DFT results

[LDA] LiBiOSe (P4/nmm): lowest optical phonon frequency at Γ (imaginary shown as negative) = 58.64 cm⁻¹
[SevenNet-0 (machine-learned potential)] Si6CSn2Ge3 (C2), -1.6% biaxial strain in the (001) plane: lowest optical phonon frequency at Γ (imaginary shown as negative) = 65.93 cm⁻¹
[r2SCAN] CdGdPtGe2 (I-4m2): lowest optical phonon frequency at Γ (imaginary shown as negative) = 56.41 cm⁻¹
[PBEsol] Mg2Zn3Te5 (I-4m2), +1.5% uniaxial strain along [110], other dimensions held: lowest optical phonon frequency at Γ (imaginary shown as negative) = 32.17 cm⁻¹, average high-frequency dielectric constant = 7.539, polarization-averaged long-wavelength refractive index = 2.746
[PET-OMat-S (machine-learned potential)] Pd4PtAg4 (I4/mmm): lowest optical phonon frequency at Γ (imaginary shown as negative) = 95.29 cm⁻¹
[rVV10] WMoS3Te (P3m1): lowest optical phonon frequency at Γ (imaginary shown as negative) = 26.66 cm⁻¹
[PET-OMAD-S (machine-learned potential)] LaGa2Al4 (Cmmm): lowest optical phonon frequency at Γ (imaginary shown as negative) = 55.88 cm⁻¹
[MACE-MPA-0 (machine-learned potential)] NiPt5Fe2 (I4/mmm): lowest optical phonon frequency at Γ (imaginary shown as negative) = 64.74 cm⁻¹
[PBEsol] inverse Heusler Fe2CoSi (F-43m): lowest optical phonon frequency at Γ (imaginary shown as negative) = 268.0 cm⁻¹
[AM05] MgAs2O6 (P-31m): lowest optical phonon frequency at Γ (imaginary shown as negative) = 194.1 cm⁻¹
[PBEsol] BeCdZnTe2Se (C2): lowest optical phonon frequency at Γ (imaginary shown as negative) = 43.42 cm⁻¹
[PET-OMAD-S (machine-learned potential)] Pd2CuSn4 (R-3m), +1.8% shear strain between [0001] and [1-100]: lowest optical phonon frequency at Γ (imaginary shown as negative) = 56.42 cm⁻¹
[r2SCAN] OsSi4P4 (P1), +3% uniaxial strain along [010]: lowest optical phonon frequency at Γ (imaginary shown as negative) = 181.8 cm⁻¹, average high-frequency dielectric constant = 13.23, polarization-averaged long-wavelength refractive index = 3.638
[r2SCAN] Sc3GaAlN5 (R3m): lowest optical phonon frequency at Γ (imaginary shown as negative) = 63.55 cm⁻¹, average high-frequency dielectric constant = 5.834, polarization-averaged long-wavelength refractive index = 2.415, extraordinary minus ordinary refractive index = -0.059
[PBEsol] CaMg3La2 (P4/mmm): lowest optical phonon frequency at Γ (imaginary shown as negative) = 71.55 cm⁻¹, phonon-limited basal-plane resistivity at room temperature = 67.63 uOhm cm, c-axis electron-phonon resistivity at room temperature = 55.78 uOhm cm, dimensionless electron–phonon coupling λel-ph = 0.420, 300 K electron mean free path = 4.046 nm
[HSE06] CuAgZnSiSTe3 (P1), +1.6% biaxial strain in the (001) plane: lowest optical phonon frequency at Γ (imaginary shown as negative) = 47.81 cm⁻¹
[SevenNet-l3i5 (machine-learned potential)] IrRhZnAl (F-43m): lowest optical phonon frequency at Γ (imaginary shown as negative) = 152.4 cm⁻¹
[r2SCAN] TaBiO5 (P4/n): lowest optical phonon frequency at Γ (imaginary shown as negative) = 34.07 cm⁻¹
[HSE06] KCuC2 (P4/mmm): lowest optical phonon frequency at Γ (imaginary shown as negative) = 64.91 cm⁻¹
[rVV10] 1T-TaS2, +1.2% uniaxial strain along [11-20]: lowest optical phonon frequency at Γ (imaginary shown as negative) = 201.3 cm⁻¹
[MACE-MPA-0 (machine-learned potential)] Sr2HgO2Br2 (C2/m): lowest optical phonon frequency at Γ (imaginary shown as negative) = 42.55 cm⁻¹
[Stillinger-Weber (force field)] Hg2Zn2S3Se (R3m): lowest optical phonon frequency at Γ (imaginary shown as negative) = 43.70 cm⁻¹
[PBEsol] Sc2O2S (P-3m1), -4.5% uniaxial strain along [0001]: lowest optical phonon frequency at Γ (imaginary shown as negative) = 203.6 cm⁻¹, lattice thermal conductivity at room temperature, averaged over x, y and z = 17.54 W/(m K), phonon thermal conductivity perpendicular to the c-axis at room temperature = 18.28 W/(m K), lattice thermal conductivity parallel to c (300 K) = 16.06 W/(m K), direction-averaged lattice contribution to the thermal conductivity at room temperature with every element isotopically pure = 17.66 W/(m K)
[PBEsol] orthorhombic ZnAs, at 12 GPa: lowest optical phonon frequency at Γ (imaginary shown as negative) = 40.06 cm⁻¹, lattice thermal conductivity at room temperature, averaged over x, y and z = 3.146 W/(m K), direction-averaged lattice contribution to the thermal conductivity at room temperature with every element isotopically pure = 3.162 W/(m K) [measured: ZnAs (Pbca) at ambient pressure: thermal conductivity 2 W/(m K) (295 K, total conductivity measured at 2-400 K)]
[r2SCAN] TaNbAsP (Pc), +1.5% biaxial strain in the (010) plane, other dimensions held: lowest optical phonon frequency at Γ (imaginary shown as negative) = 115.6 cm⁻¹
[r2SCAN] RbYIn2F6 (R3), at 1.5 GPa: lowest optical phonon frequency at Γ (imaginary shown as negative) = 51.54 cm⁻¹
[r2SCAN] NbTaW2Si2 (Fmm2), on the lattice of HfTaW2Si2: lowest optical phonon frequency at Γ (imaginary shown as negative) = 90.49 cm⁻¹
[PBEsol] In4PAs3 (Pmm2): lowest optical phonon frequency at Γ (imaginary shown as negative) = 47.86 cm⁻¹, lattice thermal conductivity at room temperature, averaged over x, y and z = 23.60 W/(m K), direction-averaged lattice contribution to the thermal conductivity at room temperature with every element isotopically pure = 23.65 W/(m K)
[PBEsol] spinel ZnGa2O4: lowest optical phonon frequency at Γ (imaginary shown as negative) = 127.4 cm⁻¹
[PBEsol] TiRu2Ge (Fm-3m), +1.8% shear strain between [110] and [001]: lowest optical phonon frequency at Γ (imaginary shown as negative) = 200.7 cm⁻¹
[r2SCAN] Sr3Ga2Se6 (I4/mmm): lowest optical phonon frequency at Γ (imaginary shown as negative) = 15.06 cm⁻¹
[LDA] SrGe2Se3 (P-3m1): lowest optical phonon frequency at Γ (imaginary shown as negative) = 11.73 cm⁻¹